Computed values

1. CdCs2GeS4 (Fddd): r2SCAN+rVV10 per-atom electron population of the occupied Cs(5p) states 6.0, band center ε_5p − E_VBM of occupied Cs states -7.89 eV, per-atom electron population of the occupied Cd(4d) states 10, band center ε_4d − E_VBM of occupied Cd states -7.60 eV, per-atom electron population of the occupied Ge(4s) states 1.2, band center ε_4s − E_VBM of occupied Ge states -9.61 eV
2. Mg2HgZn2Se5 (I-4m2), at 300 K: r2SCAN+rVV10 median free path of the heat carriers 13 nm, median speed of heat-carrying phonons 1.7 km/s, κ-weighted median phonon relaxation time 7.9 ps
3. F4GaSn (C2/m), CB electrons: HSE06 with spin–orbit coupling Seebeck coefficient S at T = 900 K and doping concentration 1e+18 cm⁻³ -718 uV/K, Seebeck coefficient S at T = 900 K and doping concentration 1e+19 cm⁻³ -520 uV/K, Seebeck coefficient S at T = 900 K and doping concentration 1e+20 cm⁻³ -325 uV/K, Seebeck coefficient S at T = 900 K and doping concentration 1e+21 cm⁻³ -145 uV/K
4. Ag3Al4Ca2In (P-4m2): r2SCAN average Ca Bader charge 1.41 e, average Ag Bader charge -1.79 e, average In Bader charge -0.77 e, average Al Bader charge 0.83 e
5. AuNaS (Cmcm): PET-OMAD-S (machine-learned potential) (remark: without LO-TO splitting) top zone-centre optical mode 352 cm⁻¹
6. Ca6O8Zr (Fm-3m): the RPA on formation and cohesion (on r2SCAN's orbitals) E_coh (RPA) 5.66 eV per atom
7. BFe2Si2Y (P4/mmm): r2SCAN (remark: metallic, and in good metals electrons carry most of the heat) K/G 1.78, longitudinal sound velocity 6.84 km/s, transverse wave speed cT 3.87 km/s, average elastic wave velocity vm 4.31 km/s, Debye characteristic temperature 539 K, minimum lattice thermal conductivity κ_min 1.4 W/(m·K)
8. CuTe2Tl (I-42d): LDA frequency of the lowest Γ-point optical mode (negative values denote imaginary frequencies) 34.42 cm⁻¹
9. pyrostilpnite (Ag3S3Sb): r2SCAN F_vib including zero-point energy at 50 K 25 meV atom⁻¹, F_vib including zero-point energy at 100 K 18 meV atom⁻¹, F_vib including zero-point energy at 200 K -10 meV atom⁻¹, F_vib including zero-point energy at 298 K -48 meV atom⁻¹, F_vib including zero-point energy at 600 K -209 meV atom⁻¹, F_vib including zero-point energy at 1000 K -482 meV atom⁻¹
10. Rb3Ba2US6 (C2/m): r2SCAN+rVV10 volume per atom 31.6 Å³/atom
11. K2ReCl5F (I4mm): r2SCAN+rVV10 electron DOS effective mass 12 m_e, effective density of states in the conduction band at 300 K 1.1e+21 cm⁻³, energy separation to the next conduction band of the same spin 0.07 eV, hole effective mass mp* 2.3 m_e, effective hole mass for density of states calculations 3.5 m_e, effective density of states in the valence band at 300 K 1.7e+20 cm⁻³
12. Mg3Pt12Sb (P4/mmm), Mössbauer signal from 121Sb nuclei: r2SCAN antimony isomer shift referenced to InSb -0.04 mm/s, electric quadrupole interaction parameter eQV_zz for antimony -2.68 mm/s, EFG Vzz (Sb) 6.11 ×10²¹ V/m², EFG asymmetry parameter η at the Sb site 0.00
13. AsBrZn2 (I-42d): r2SCAN frequency of the lowest Γ-point optical mode (negative values denote imaginary frequencies) 37.45 cm⁻¹, mean electronic dielectric constant ε∞ 6.338, directionally averaged long-wavelength refractive index 2.518
14. CrNi7 (P4/mmm): r2SCAN EFG Vzz (Cr) -0.54 ×10²¹ V/m², EFG asymmetry parameter η at the Cr site 0.00, magnitude of the Cr quadrupole coupling constant 1.96 MHz, Cr NQR frequency ν_NQR (highest line) 0.982 MHz
15. AgBiOS (P4/nmm): HSE06 computed bandgap 1.37 eV [experimental value: band gap = 1.5 eV (tetragonal ZrSiCuAs type, powder, diffuse reflectance UV-Vis)]
16. AuCoO2 (R-3m): r2SCAN+U E(VB) − E(VB−1) 1.45 eV